* LaN$_{3}$O$_{3}$SrTa$_{2}$ (space group P1): r2SCAN hull distance 44 meV/atom, crystal binding energy relative to isolated atoms 6.87 eV per atom, volumetric mass density 8.52 g/cm3, DFT+SOC formation energy -2.417 eV per atom
* CuH$_{6}$O$_{6}$Sr$_{2}$ (space group P2$_{1}$/c): r2SCAN separation of the two highest valence bands in the VBM spin channel 0.24 eV
* BiF$_{8}$Sb (space group P2$_{1}$/m), conduction-band electrons: r2SCAN+SOC 600 K Seebeck coefficient when doped to 1e+18 carriers per cubic centimeter -589 μV K⁻¹, 600 K Seebeck coefficient when doped to 1e+19 carriers per cubic centimeter -391 μV K⁻¹, 600 K Seebeck coefficient when doped to 1e+20 carriers per cubic centimeter -204 μV K⁻¹, 600 K Seebeck coefficient when doped to 1e+21 carriers per cubic centimeter -69 μV K⁻¹
* In5S7 (space group C2/m): r2SCAN density of electronic states at ε$_{F}$ 0.092 per eV per atom
* AgCaO$_{2}$ (space group C2/m): r2SCAN B/G ratio 2.23, speed of sound (longitudinal) 5.51 km/s, speed of sound (transverse waves) 2.92 km/s, v$_{m}$ 3.26 km/s, Debye temperature (Θ$_{D}$) 410 K, theoretical minimum κ$_{L}$ 1.1 W/mK
* Sc2TiRh3 (space group P4/mmm): HSE06 DOS within ~0.2 eV of E$_{F}$ 0.551 states/eV per atom
* Ga$_{3}$InN$_{4}$ (space group I-42m): HSE06 calculated lowest direct bandgap 2.15 eV, calculated band gap including spin-orbit coupling 2.14 eV; vs lab value: In0.25Ga0.75N (alloy, wurtzite, P63mc): band gap 2.71 eV (film, spectroscopic ellipsometry); Ga3InN4 (alloy, P63mc): band gap 2.55 eV (film, 105 nm, 295 K, optical transmission)
* YMnAl₂ (space group Cmcm): r2SCAN density of electronic states at ε$_{F}$ 0.52 per eV per atom
* Hf5Ge2Sb2 (space group Cmce): r2SCAN, from the optical spectrum free-carrier plasma frequency ω$_{p}$ 2.23 eV
* Hg$_{2}$O$_{4}$W (space group C2/c), temperature: 900, bands: hse06, doping: 19: Boltzmann transport at a constant relaxation time (r2SCAN's bands fitted to HSE06's, with spin-orbit coupling) CRTA Seebeck coefficient α at n$_{h}$ = 10¹⁹ cm⁻³ and T = 900 K 507 μV K⁻¹, conductivity mass of holes (p = 10¹⁹ cm⁻³, T = 900 K) 1.20 m0, p-type complexity factor N$_{v}$*K* at 900 K and p = 10¹⁹ cm⁻³ 1.7, maximum p-type power factor at 900 K (τ = 10 fs) 35.6 μW/(cm K²), maximum p-type power factor along the best axis at 900 K (τ = 10 fs) 65.3 μW/(cm K²), peak σS² along the most favourable axis relative to σS² along the least favourable axis at equal p-type doping (900 K) 3.4
* B-O$_{5}$Ta$_{2}$, lanthanum dopant on a tantalum site: r2SCAN with HSE06 band edges transition level ε(+2/0) measured from the VBM 1.15 eV, transition level ε(+2/0) measured down from the CBM 3.54 eV, transition level ε(0/-2) measured from the VBM 1.59 eV, transition level ε(0/-2) measured down from the CBM 3.10 eV
* AuCu3 on InAlAs2(001): r2SCAN with HSE06 band edges (remark: this method failed its lab check) barrier height Φ$_{Bn}$ 0.77 eV, barrier height Φ$_{Bp}$ 0.59 eV
* graphite (C) (space group P6$_{3}$/mmc): vdW-DF3-opt1 (remark: without LO-TO splitting) highest phonon wavenumber at q = 0 (without LO–TO splitting) 1582 1/cm; vs lab value: highest zone-centre phonon 1588 cm⁻¹ (hexagonal graphite, 298 K, E1u mode, infrared-active, infrared reflectance)
* MoNbO$_{6}$Sr$_{2}$ (space group Fm-3m): r2SCAN+U n(Nb 4d) per atom summed over filled states 2.7, barycentre of the filled part of the Nb 4d band referenced to the valence band edge E$_{v}$ -5.82 eV, n(Mo 4d) per atom summed over filled states 4.1, barycentre of the filled part of the Mo 4d band referenced to the valence band edge E$_{v}$ -3.60 eV, n(O 2p) per atom summed over filled states 5.1, barycentre of the filled part of the O 2p band referenced to the valence band edge E$_{v}$ -4.41 eV
* YbGaAl (space group P63/mmc): r2SCAN real permittivity ε′ at 633 nm 4.4, imaginary relative permittivity (2nk) at 633 nm 22
* Y2Cu3Al (space group P63/mmc): r2SCAN minimum copper–aluminum bond distance d$_{min}$ 2.60 Å, minimum yttrium–copper bond distance d$_{min}$ 2.96 Å
* AuPdPtTi (space group I-4m2): r2SCAN total e–ph coupling constant 0.16, proportion of the total e-ph coupling strength λ carried by the three lowest-lying branches 26 %, critical temperature for superconductivity 0.00 K, T$_{c}$ (anisotropic) 0.00 K, electronic specific heat coefficient γ including electron-phonon enhancement 4.0 mJ/(K² mol of formula units), N(E$_{F}$) for both spins 0.37 per eV per atom
* scheelite-type KO$_{4}$Re, holes: r2SCAN+SOC (remark: The holes are so heavy that they may hop rather than move in bands, which the calculation assumes) 600 K Seebeck coefficient when doped to 1e+18 carriers per cubic centimeter 873 μV K⁻¹, 600 K Seebeck coefficient when doped to 1e+19 carriers per cubic centimeter 674 μV K⁻¹, 600 K Seebeck coefficient when doped to 1e+20 carriers per cubic centimeter 476 μV K⁻¹, 600 K Seebeck coefficient when doped to 1e+21 carriers per cubic centimeter 279 μV K⁻¹
* FO$_{5}$Ti$_{3}$ (space group P-1): r2SCAN+U average QTAIM atomic volume of Ti 7.3 Å³, average QTAIM atomic volume of O 12.8 Å³, average QTAIM atomic volume of F 11.7 Å³
* amorphous La$_{18.18}$Si$_{18.18}$O$_{63.64}$, arsenic dopant on a silicon site, mean over sites: HSE06 (remark: this method failed its lab check; a learned potential made the glass) transition level ε(+1/0) measured from the VBM 3.64 eV, transition level ε(+1/0) measured down from the CBM 2.20 eV, transition level ε(0/-1) measured from the VBM 2.08 eV, transition level ε(0/-1) measured down from the CBM 3.76 eV, transition level ε(+1/-1) measured from the VBM 2.86 eV, transition level ε(+1/-1) measured down from the CBM 2.98 eV
* Al$_{2}$IrSc (space group Cmcm): r2SCAN mean atomic volume 17.2 Å³ per atom
* Zr3InN (space group R-3c): r2SCAN density of electronic states at ε$_{F}$ 0.59 per eV per atom
* Cr$_{2}$GeNiO$_{6}$ (space group R3): r2SCAN+U B/G ratio 1.92, speed of sound (longitudinal) 8.22 km/s, speed of sound (transverse waves) 4.56 km/s, v$_{m}$ 5.08 km/s, Debye temperature (Θ$_{D}$) 709 K, theoretical minimum κ$_{L}$ 2.1 W/mK
* Sr2MnRh4Sb3 (space group P-4m2): r2SCAN n(Sb 5p) per atom summed over filled states 3.6, DOS-weighted average of E − E$_{F}$ over occupied Sb 5p states -3.74 eV